Simulation summary

Within PBEsol+DMFT, trigonal W2Mo2CrN5 (space group P3m1, #156) (uniaxially strained by -0.75% along [0001]) is found to have a Sommerfeld constant of 33.03 mJ/(mol K²). Within r2SCAN, quasi-harmonic to first order, at constant pressure, with the electrons' part, if any, tetragonal UCoC2 (space group P4/nmm, #129) is found to have a r2SCAN-calculated heat capacity Cp at room temperature of 81.2 J/(mol K). Within DFT-r2SCAN, Zr2V6Sb9 (space group P4/nmm) is found to have an E above hull of 56 meV/atom, an atomization energy per atom of 4.01 eV atom⁻¹, a density of states at the Fermi energy of 0.53 per eV per atom, a bare linear specific-heat coefficient γb of 21.4 mJ/(mol K²), a mass density of 7.44 g/cc and a formation energy with SOC of -0.346 eV atom⁻¹. Within r2SCAN+rVV10, BaAgBi (space group P63/mmc) is found to have a V(300 K) of 33.13 A^3/atom, a ρ(300 K) of 7.59 g/cc, a static-lattice bulk modulus of 38 GPa, a bulk modulus K at T = 0 K of 37 GPa, a bulk modulus K at room temperature of 36 GPa and an isobaric heat capacity at room temperature of 75.0 J/(mol K). Experiment gives BaAgBi (P63/mmc) a volume of 32.17 Å³/atom (293 K, diffraction). Within DFT-r2SCAN, tetragonal Zr4Au3In (space group P4/mmm, #123) is found to have an E above hull of 59 meV/atom, an atomization energy per atom of 4.93 eV atom⁻¹, a density of states at the Fermi energy of 0.74 per eV per atom, a bare linear specific-heat coefficient γb of 13.84 mJ/(mol K²), a mass density of 10.99 g/cc and a formation energy with SOC of -0.529 eV atom⁻¹. orthorhombic Cd2ZnTe2Se (space group Cmc21, #36) was studied in r2SCAN+rVV10, where its heat capacity at 50 K and constant volume equals 70.2 J/(mol K), its heat capacity at 100 K and constant volume equals 115.2 J/(mol K), its heat capacity at 200 K and constant volume equals 139.2 J/(mol K), its heat capacity at 298 K and constant volume equals 144.6 J/(mol K), its heat capacity at 600 K and constant volume equals 148.2 J/(mol K) and its heat capacity at 1000 K and constant volume equals 149.4 J/(mol K). Within DFT-r2SCAN, ZrSi2-type hafnium disilicide (HfSi2) is found to have a heat capacity at 50 K and constant volume of 11.1 J/(mol K), a heat capacity at 100 K and constant volume of 32.4 J/(mol K), a heat capacity at 200 K and constant volume of 57.0 J/(mol K), a heat capacity at 298 K and constant volume of 65.7 J/(mol K), a heat capacity at 600 K and constant volume of 72.3 J/(mol K) and a heat capacity at 1000 K and constant volume of 73.8 J/(mol K). As measured, it has a heat capacity of 66.53 J/(mol K) (298.15 K). Within DFT-r2SCAN, rhombohedral Pd12CuAu6 (space group R-3, #148) is found to have an E above hull of 15 meV/atom, an atomization energy per atom of 3.94 eV atom⁻¹, a density of states at the Fermi energy of 0.79 per eV per atom, a bare linear specific-heat coefficient γb of 35.1 mJ/(mol K²), a mass density of 14.15 g/cc and a formation energy with SOC of -0.076 eV atom⁻¹. ZrTi2Ni2Pd2As4 (space group Pm) was studied in DFT-r2SCAN, where its E above hull equals 20 meV/atom, its atomization energy per atom equals 4.80 eV atom⁻¹, its density of states at the Fermi energy equals 0.17 per eV per atom, its bare linear specific-heat coefficient γb equals 4.3 mJ/(mol K²) and its mass density equals 7.69 g/cc. The (100) surface plane of tetragonal WRu4Al3 (space group I4/mmm, #139) (6.4 Å thick film) was studied in PBEsol+DMFT, where its Sommerfeld constant equals 13.848 mJ/(mol K²). Within PBEsol+DMFT, orthorhombic Co5Ni3 (space group Cmmm, #65) (uniaxially strained by +1.5% along [100]) is found to have a Sommerfeld constant of 165.36 mJ/(mol K²). GaAlAsBi (space group P3m1) was studied in DFT-PBEsol, where its S at 298.15 K equals 147.96 J/(mol K). tetragonal RhPt4 (space group I4/m, #87) was studied in DFT-r2SCAN, where its E above hull equals 0.0 meV/atom, its atomization energy per atom equals 5.65 eV atom⁻¹, its density of states at the Fermi energy equals 1.26 per eV per atom, its bare linear specific-heat coefficient γb equals 14.85 mJ/(mol K²), its mass density equals 19.48 g/cc and its formation energy with SOC equals -0.023 eV atom⁻¹. hexagonal SrTiSn3 (space group P63/mmc, #194) was studied in DFT-r2SCAN, where its E above hull equals 61 meV/atom, its atomization energy per atom equals 3.70 eV atom⁻¹, its density of states at the Fermi energy equals 0.50 per eV per atom, its bare linear specific-heat coefficient γb equals 5.90 mJ/(mol K²), its mass density equals 6.15 g/cc and its formation energy with SOC equals -0.450 eV atom⁻¹. LaCo2Al2B (space group P4/mmm) was studied in DFT-r2SCAN, where its E above hull equals 104 meV/atom, its atomization energy per atom equals 4.86 eV atom⁻¹, its density of states at the Fermi energy equals 0.42 per eV per atom, its bare linear specific-heat coefficient γb equals 5.94 mJ/(mol K²) and its mass density equals 5.82 g/cc. Within DFT-r2SCAN, La2Rh4PtB4 (space group Fmmm) is found to have an E above hull of 47 meV/atom, an atomization energy per atom of 6.21 eV atom⁻¹, a density of states at the Fermi energy of 0.42 per eV per atom, a bare linear specific-heat coefficient γb of 11.0 mJ/(mol K²), a mass density of 9.67 g/cc and a formation energy with SOC of -0.743 eV atom⁻¹. orthorhombic Sc3AlC4 (space group Immm, #71) was studied in DFT-r2SCAN, where its E above hull equals 13 meV/atom, its atomization energy per atom equals 6.33 eV atom⁻¹, its density of states at the Fermi energy equals 0.22 per eV per atom, its bare linear specific-heat coefficient γb equals 4.08 mJ/(mol K²) and its mass density equals 3.77 g/cc. Within r2SCAN+rVV10, amorphous Hf57Al43 oxynitride with 50% N (remark: a learned potential made the glass) is found to have a vibrational entropy at room temperature of 2.14 k_B per atom and a ZPVE of 77.2 meV/atom. Within DFT-r2SCAN, tetragonal SrPtCuGe2 (space group I-4m2, #119) is found to have an E above hull of 33 meV/atom, an atomization energy per atom of 4.43 eV atom⁻¹, a density of states at the Fermi energy of 0.45 per eV per atom, a bare linear specific-heat coefficient γb of 5.35 mJ/(mol K²), a mass density of 8.47 g/cc and a formation energy with SOC of -0.589 eV atom⁻¹. Within DFT-r2SCAN, Au4GaGe (space group P4/mmm) is found to have an E above hull of 92 meV/atom, an atomization energy per atom of 3.39 eV atom⁻¹, a density of states at the Fermi energy of 0.34 per eV per atom, a bare linear specific-heat coefficient γb of 4.86 mJ/(mol K²), a mass density of 13.52 g/cc and a formation energy with SOC of 0.015 eV atom⁻¹. Au3Sn2Bi3 (space group Cmcm) was studied in r2SCAN+rVV10, where its E above hull equals 85 meV/atom, its atomization energy per atom equals 3.24 eV atom⁻¹, its density of states at the Fermi energy equals 0.39 per eV per atom, its bare linear specific-heat coefficient γb equals 7.44 mJ/(mol K²), its mass density equals 12.08 g/cc and its formation energy with SOC equals 0.031 eV atom⁻¹. Hf4Zr3Ti (space group Pmm2) was studied in DFT-r2SCAN, where its E above hull equals 50 meV/atom, its atomization energy per atom equals 5.87 eV atom⁻¹, its density of states at the Fermi energy equals 0.99 per eV per atom, its bare linear specific-heat coefficient γb equals 18.56 mJ/(mol K²), its mass density equals 9.81 g/cc and its formation energy with SOC equals 0.027 eV atom⁻¹. Within DFT-r2SCAN, orthorhombic Sc3As (space group Cmcm, #63) is found to have an E above hull of 1 meV/atom, an atomization energy per atom of 4.57 eV atom⁻¹, a density of states at the Fermi energy of 0.75 per eV per atom, a bare linear specific-heat coefficient γb of 7.12 mJ/(mol K²) and a mass density of 4.04 g/cc. tetragonal ordered Hf1.5Ti0.5Rh (space group P4mm, #99) was studied in DFT-r2SCAN, where its E above hull equals 19 meV/atom, its atomization energy per atom equals 6.40 eV atom⁻¹, its density of states at the Fermi energy equals 0.64 per eV per atom, its bare linear specific-heat coefficient γb equals 4.53 mJ/(mol K²), its mass density equals 12.31 g/cc and its formation energy with SOC equals -0.634 eV atom⁻¹. Within r2SCAN+rVV10, chalcostibite-type copper antimony diselenide (CuSbSe2) is found to have a heat capacity at 50 K and constant volume of 42.8 J/(mol K), a heat capacity at 100 K and constant volume of 74.0 J/(mol K), a heat capacity at 200 K and constant volume of 91.6 J/(mol K), a heat capacity at 298 K and constant volume of 96.0 J/(mol K), a heat capacity at 600 K and constant volume of 98.8 J/(mol K) and a heat capacity at 1000 K and constant volume of 99.6 J/(mol K). Within DFT-r2SCAN, tetragonal Ga2Al (space group P4/mmm, #123) is found to have an E above hull of 71 meV/atom, an atomization energy per atom of 3.02 eV atom⁻¹, a density of states at the Fermi energy of 0.41 per eV per atom, a bare linear specific-heat coefficient γb of 2.91 mJ/(mol K²) and a mass density of 5.18 g/cc. CaLaMgAg (space group P4mm) was studied in DFT-r2SCAN, where its E above hull equals 38 meV/atom, its atomization energy per atom equals 2.83 eV atom⁻¹, its density of states at the Fermi energy equals 0.72 per eV per atom, its bare linear specific-heat coefficient γb equals 6.80 mJ/(mol K²) and its mass density equals 4.49 g/cc. Within r2SCAN+rVV10, amorphous Sb54Ge15Se31 (remark: a learned potential made the glass) is found to have a vibrational entropy at room temperature of 5.36 k_B per atom and a ZPVE of 21.9 meV/atom. monoclinic C8H4K2O4 (potassium terephthalate) (space group P21/c, #14) was studied in r2SCAN+rVV10, where its heat capacity at 50 K and constant volume equals 52 J/(mol K), its heat capacity at 100 K and constant volume equals 108 J/(mol K), its heat capacity at 200 K and constant volume equals 167 J/(mol K), its heat capacity at 298 K and constant volume equals 214 J/(mol K), its heat capacity at 600 K and constant volume equals 315 J/(mol K) and its heat capacity at 1000 K and constant volume equals 376 J/(mol K). rhombohedral Ti2V2W3 (space group R-3m, #166) was studied in PBEsol+DMFT, where its Sommerfeld constant equals 31.423 mJ/(mol K²). Within PBEsol+DMFT, orthorhombic ordered TiBr2.5Cl0.5 (space group Amm2, #38) is found to have a Sommerfeld constant of 18.684 mJ/(mol K²). tetragonal MnPt5P (space group P4/mmm, #123) was studied in DFT-r2SCAN, where its E above hull equals 0.0 meV/atom, its atomization energy per atom equals 5.55 eV atom⁻¹, its density of states at the Fermi energy equals 0.40 per eV per atom, its bare linear specific-heat coefficient γb equals 6.58 mJ/(mol K²), its mass density equals 16.63 g/cc and its formation energy with SOC equals -0.508 eV atom⁻¹.